First-principles data

| compound | symmetry | case | observed | theory | remark | result |
|---|---|---|---|---|---|---|
| C10H15Cl2N3Zn | P-1 | - | - | r²SCAN+rVV10 | - | EFG V_zz (Zn) 2.62 ×10²¹ V/m²; η_Q(Zn) 0.75; modulus of the zinc nuclear quadrupole coupling e²Qq/h 7.74 MHz; position of the highest-frequency peak in the zinc NQR spectrum 2.13 MHz |
| Y₂NiSn₄ | Amm2, #38 | - | - | DFT-r2SCAN | - | real part of the dielectric constant at a wavelength of 633 nm 0.98; imaginary part of the dielectric constant at a wavelength of 633 nm 24 |
| C₃H₁₀BF₄N | P2₁/m, #11 | - | volume = 8.81 Å³/atom (100 K, diffraction) | r²SCAN+rVV10 | - | cell volume per atom 8.3 Å^3/atom |
| Zr4VIrGa2 | I4/mmm | - | - | DFT-PBEsol | - | cell volume per atom 17.8 Å^3/atom |
| Ba₃Fe₂TiO₉ | P3̄m1, #164 | - | - | r²SCAN+U | - | net spin moment 0.54 μB/atom |
| Rb₂CaMgBi₂ | P4̄m2, #115 | - | - | DD-RSH-CAM | - | computed min. direct gap 1.106 eV |
| cadmium monosulfide (CdS) | P6₃mc, #186 | (112̄0) surface plane, top layer CdS, then CdS | - | r²SCAN+rVV10 | - | perpendicular relaxation of the outermost cadmium atoms away from the slab's central plane -0.46 Å; perpendicular relaxation of the outermost sulfur atoms away from the slab's central plane 0.16 Å |
| BaZrO₃/PbZrO₃, (001) orientation, at the in-plane lattice constant of LaInO₃ | - | - | - | a dielectric-dependent hybrid + SOC | this method failed a lab check: barrier for electrons | conduction band step from BaZrO₃ to PbZrO₃ -0.627 eV |
| CdSnSbP | Cc, #9 | substitutional C on the Sb site (C(Sb)), optimal growth conditions for forming the defect | - | r²SCAN+rVV10 with HSE06 band edges | - | defect formation energy with E_F halfway between the VBM and CBM 3.14 eV |
| Rh₅Pt₆Zn | Immm, #71 | - | - | DFT-r2SCAN | - | saturation magnetisation μ_0M_s 0.23 T; spin polarization at E_F 3 % |
| Na₂AgCu₃O₆ | C2/m, #12 | temperature: 300 | - | Boltzmann equation in r²SCAN+U | - | orientation-averaged phonon thermal conductivity at T = 300 K from r²SCAN+U Boltzmann transport calculations 10.05 W/m·K; lattice thermal conductivity along the least conductive direction at 300 K (r2SCAN+U) 2.38 W/m·K; κ_lat anisotropy (most conductive over least conductive direction) at T = 300 K calculated with r2SCAN+U 10.6; mode-averaged phonon linewidth normalized by frequency at 300 K in r2SCAN with a Hubbard U correction 2.3 %; proportion of κ_lat due to intermode phonon tunnelling at 300 K (Boltzmann transport, r²SCAN+U) 4.00 % |
| Ni₂PdTe₃ | P2₁/m, #11 | - | - | r²SCAN+rVV10 | - | 5p orbital population per Te atom (occupied states) 4.2; mean energy of the filled tellurium 5p states measured from the Fermi level -3.71 eV |